{"compound": "orthorhombic CaMn2O5", "space_group": "No. 59", "system": "uniaxial strain ε = +3% along [001]", "method": "PBEsol+DMFT", "largest screened d-shell local moment in the paramagnetic phase [μ_B]": 2.881, "largest instantaneous d-shell magnetic moment [μ_B]": 3.094}
{"compound": "tetragonal Li2PtH4", "space_group": "No. 139", "method": "r²SCAN", "computed band gap Eg [eV]": 2.3}
{"compound": "tetragonal HoFe2B2", "space_group": "No. 139", "method": "r2SCAN+DMFT at 600 K with a fixed double counting", "relative change in ρ at one-tenth of the assumed scattering rate [%]": 40, "electronic thermal conductivity κe in the paramagnetic state at 600 K from DMFT [W/m·K]": 18.3}
{"compound": "trigonal Sr5Ta4O15", "space_group": "No. 164", "method": "r2SCANh", "computed direct band gap [eV]": 4.43, "computed band gap with SOC [eV]": 4.28, "volumetric mass density [g/cc]": 7.31, "signed distance to the hull of all other phases (positive above) [meV/atom]": 14, "observed": "band gap 4.51 eV (powder, optical absorption), band gap 4.75 eV (powder)"}
{"compound": "ThCr2Si2-type BaZn2P2", "system": "positive charge carriers (holes)", "method": "r2SCAN + spin-orbit coupling", "remark": "The undoped crystal's own electrons and holes change the coefficient by 10 μV/K or more up to 10¹⁸ per cm³ at 300 K, up to 10¹⁹ at 600 K and up to 10²⁰ at 900 K, and the second set's often at heavier doping and lower temperature too. Those values, of which some even have their sign reversed, hang on the gap, and on giving electrons and holes the same relaxation time. r2SCAN usually makes a gap too narrow. HSE06 gives these bands a gap of 0.53 eV", "max. power factor/τ (T = 300 K) [×10¹⁰ W/(m K² s)]": 8.9, "max. power factor/τ (T = 600 K) [×10¹⁰ W/(m K² s)]": 35, "max. power factor/τ (T = 900 K) [×10¹⁰ W/(m K² s)]": 67}
{"compound": "rhombohedral ordered In0.4Ga0.6", "space_group": "No. 166", "method": "r²SCAN", "imaginary part of the dielectric constant due to interband transitions at 0.5 eV": 73, "imaginary part of the dielectric constant due to interband transitions at 0.75 eV": 62, "imaginary part of the dielectric constant due to interband transitions at 1 eV": 38, "imaginary part of the dielectric constant due to interband transitions at 1.25 eV": 41, "imaginary part of the dielectric constant due to interband transitions at 1.5 eV": 42, "imaginary part of the dielectric constant due to interband transitions at 2 eV": 27}
{"compound": "filled skutterudite LaRu4Sb12", "method": "r2SCAN+D4", "enthalpy of formation [eV per atom]": -0.4}
{"compound": "rhombohedral Y6TeO12", "space_group": "No. 148", "method": "Boltzmann equation in r2SCAN", "relative coherence contribution to the lattice thermal conductivity at room temperature (BTE, r2SCAN) [%]": 6.61, "κL,max/κL,min at room temperature (r2SCAN, BTE)": 1.30, "r2SCAN BTE phonon thermal conductivity κph in the direction of poorest heat conduction at room temperature [W/m·K]": 5.83, "average phonon broadening relative to mode frequency at room temperature from the BTE with the r2SCAN functional [%]": 1.65, "directionally averaged lattice thermal conductivity κL at room temperature from the r2SCAN phonon BTE [W/m·K]": 6.41}
{"compound": "monoclinic GaV3O9", "space_group": "No. 15", "method": "r2SCAN+U+rVV10", "volumetric mass density [g/cc]": 3.20, "signed distance to the hull of all other phases (positive above) [meV/atom]": 30}
{"compound": "orthorhombic KNa2P", "space_group": "No. 59", "method": "PBEsol", "bulk elastic modulus [GPa]": 18}
{"compound": "monoclinic KFeTi2O6", "space_group": "No. 15", "method": "r2SCAN+U", "density of states effective mass for electrons [m_e]": 5.7, "effective conduction band density of states (300 K) [per cm³]": 3.4e+20, "energy of the next same-spin conduction band above the lowest conduction band [eV]": 0.00, "hole effective mass [m_e]": 9.7, "hole DOS mass mdh [m_e]": 12, "effective density of states in the valence band at room temperature [per cm³]": 1.1e+21}
{"compound": "amorphous zinc tungsten indium oxide (W/(Zn+W+In) = 0.15, In/(Zn+W+In) = 0.07)", "method": "r2SCAN+rVV10", "remark": "a learned potential made the glass", "clamped-ion relative permittivity": 4.27, "static dielectric constant (electronic + ionic)": 15.8}